Simulation summary

formula & theory & calculated E$_{g}$ (direct) [eV] & experiment \\
\hline
tetragonal HfO$_{2}$ & DFT-HSE06 & 6.451 & HfO2 (monoclinic, P21/c): smallest direct gap = 5.61 eV (powder, 300 K, diffuse reflectance) \\